Computed values

| crystal | space group | system | expt. | theory | remark | result |
|---|---|---|---|---|---|---|
| Cu<sub>2</sub>BaSi<sub>2</sub> | No. 63 | - | - | r2SCAN | - | L* value 75; CIE 1976 a* coordinate 3; b* 4; CIE 1976 a,b chroma 5 |
| ZnHgS<sub>2</sub> | No. 31 | - | - | r2SCAN | - | shear modulus 23.1 GPa; elastic modulus 62.0 GPa; Poisson's coefficient ν 0.34; D<sub>calc</sub> 6.08 g/cm3; K 66.4 GPa; A^U 0.28 |
| BiTeSe<sub>4</sub> | No. 10 | - | - | optB86b-vdW | - | sliding energy barrier 1.53 meV/Å^2; interlayer sliding barrier (at the harder gap if there are two) 1.53 meV/Å^2 |
| Hf2FeCu3Al2 | P3m1 | - | - | r2SCAN | metallic, and in good metals electrons carry most of the heat | B/G ratio 1.83; longitudinal speed of sound 5.17 km s⁻¹; shear wave velocity 2.91 km s⁻¹; mean sound speed 3.23 km s⁻¹; Debye temperature θ<sub>D</sub> 391 K; κ<sub>min</sub> 1.0 W m-1 K-1 |
| MnP<sub>2</sub>S<sub>6</sub> | No. 146 | - | - | r2SCAN+rVV10 shifted to the HSE06 gap | - | index of refraction at 589 nm for light polarized perpendicular to the c-axis 3.47; refractive index n<sub>c</sub> at 589 nm 2.79 |
| CoCu<sub>7</sub> | No. 139 | - | - | BEEF-vdW | doubtful: it includes the strain energy of another functional's geometry | formation energy 0.11 eV/atom |
| gamma-FeO(OH) | Cmc21 | - | density 3.961 g/cm³ (lepidocrocite, X-ray) | r2SCAN+rVV10 | - | D<sub>calc</sub> 4.05 g/cm3; energy above the convex hull of competing phases 38 meV atom⁻¹; cohesive energy 4.69 eV/atom |
| Cu<sub>2</sub>SiTe<sub>3</sub> | No. 9 | - | - | HSE06 | - | calculated electronic band gap 0.87 eV |
| Cs2NbBr5Cl | I4mm | - | - | r2SCAN+rVV10 | - | cell volume per atom 33.5 Å³ per atom |
| RuBi<sub>2</sub>AgO<sub>6</sub> | No. 146 | - | - | r2SCAN | - | m<sub>h</sub>* (ab plane) 3.4 m₀; m<sub>h</sub>* along c 4.1 m₀ |
| CaTe<sub>2</sub>O<sub>5</sub> | No. 14 | Te<sub>i</sub> defect | - | r2SCAN with HSE06 band edges | - | (2-/-) defect level above the top of the valence band 3.11 eV; (2-/-) defect level below the bottom of the conduction band 1.61 eV |
| rock-salt magnesium oxide | - | B<sub>Mg</sub>–Sc<sub>Mg</sub> pair | - | r2SCAN | - | (+/2+) defect level above the top of the valence band 4.40 eV; (0/+) defect level above the top of the valence band 5.02 eV; (-/0) defect level above the top of the valence band 4.94 eV |
| geikielite (magnesium titanate) | No. 148 | absolute temperature 600 K | - | r2SCAN | - | wavenumber below which vibrational modes carry 50% of the heat current 104 1/cm; wavenumber below which vibrational modes carry 90% of the heat current 309 1/cm |
| CuGeF<sub>5</sub> | No. 71 | - | - | r2SCAN | - | K 48.1 GPa |
| CuRh<sub>9</sub>Mo<sub>2</sub> | No. 123 | - | - | r2SCAN | - | ρλ along the worst axis 15.1 ×10⁻¹⁶ Ω m² |
| C<sub>11</sub>H<sub>15</sub>NO<sub>4</sub> | No. 4 | - | - | HSE06 | - | calculated minimum vertical gap between the valence and conduction bands 4.49 eV; calculated E<sub>g</sub>^SOC 4.47 eV |
| (001) Sc<sub>4</sub>TlKTe<sub>8</sub> surface | No. 12 | - | - | PBEsol | - | surface energy 0.14 J m-2 |
| lanthanum beryllate | No. 15 | - | - | r2SCAN | - | K<sub>0</sub> 153 GPa |
| Zr<sub>3</sub>TiC<sub>2</sub>In<sub>2</sub> | No. 156 | - | - | PET-MAD-S 1.6 (machine-learned potential) | - | K<sub>0</sub> 103 GPa |
| IrAg<sub>3</sub>Cl<sub>2</sub>F<sub>6</sub> | No. 12 | - | - | r2SCAN | - | bare plasma frequency ω<sub>pl</sub> 0.25 eV; square root of the mean-square Fermi velocity 1.05 ×10⁵ m/s; minimum plasma frequency 0.17 eV; maximum plasma energy ħω_p 0.33 eV; best-axis ρλ 701 ×10⁻¹⁶ Ω m² |
| zinc-blende indium antimonide | No. 216 | - | volume 33.85 Å³/atom (diffraction) | r2SCAN | - | cell volume per atom 35.3 Å³ per atom |
| Ac<sub>2</sub>O<sub>2</sub>Te | No. 139 | - | - | r2SCAN | - | shear modulus 33.4 GPa; elastic modulus 85.6 GPa; Poisson's coefficient ν 0.28; D<sub>calc</sub> 8.24 g/cm3; K 64.2 GPa; A^U 0.80 |
| CoZnCs<sub>6</sub>O<sub>5</sub> | No. 8 | - | - | r2SCAN+U+rVV10 | - | cell volume per atom 24.9 Å³ per atom |
| C<sub>4</sub>H<sub>10</sub>Cl<sub>4</sub>HfSe<sub>2</sub> | No. 4 | - | - | r2SCAN+rVV10 | - | energy above hull (E<sub>hull</sub>) 53 meV atom⁻¹; cohesive energy 4.02 eV/atom; D<sub>calc</sub> 2.88 g/cm3; formation enthalpy with spin-orbit coupling -0.616 eV/atom |
| amorphous Al<sub>0.62</sub>Hf<sub>0.24</sub>Sc<sub>0.14</sub>O<sub>1.62</sub> | - | - | - | r2SCAN+rVV10 | a learned potential made the glass | material density 5.12 g/cm3 |
| Ga2SSeTe | Cm | - | - | r2SCAN | - | cell volume per atom 26.6 Å³ per atom |
| I-42d AgGaS2(101) on I-42d AgAlS2(101) | - | - | - | r2SCAN+rVV10 | - | reversible work per unit area to separate the interface into two free surfaces 1.35 J m-2; distance between the closest film and substrate atoms 2.25 Å; interfacial dipole step Δ<sub>dip</sub> -0.40 eV |
| Ba6Sc2W3O18 | R-3m | holes | - | HSE06+SOC | - | absolute Seebeck coefficient S(T = 600 K) at doping level N = 1e+18 cm⁻³ 837 uV/K; absolute Seebeck coefficient S(T = 600 K) at doping level N = 1e+19 cm⁻³ 638 uV/K; absolute Seebeck coefficient S(T = 600 K) at doping level N = 1e+20 cm⁻³ 440 uV/K; absolute Seebeck coefficient S(T = 600 K) at doping level N = 1e+21 cm⁻³ 242 uV/K |
| Ti<sub>3</sub>Hf<sub>3</sub>Ge<sub>2</sub>Si | No. 189 | - | - | r2SCAN | metallic, and in good metals electrons carry most of the heat | B/G ratio 1.61; longitudinal speed of sound 5.45 km s⁻¹; shear wave velocity 3.18 km s⁻¹; mean sound speed 3.53 km s⁻¹; Debye temperature θ<sub>D</sub> 405 K; κ<sub>min</sub> 0.98 W m-1 K-1 |
| YGe<sub>3</sub> | No. 166 | - | - | r2SCAN | - | calculated electronic band gap 0.00 eV |
| Sn<sub>4</sub>RuTe<sub>2</sub> | No. 164 | - | - | PBEsol | - | formation energy -0.09 eV/atom |
| MnBi<sub>2</sub>F<sub>8</sub> | No. 12 | - | - | r2SCAN+U | - | C<sub>46</sub> 8.4 GPa |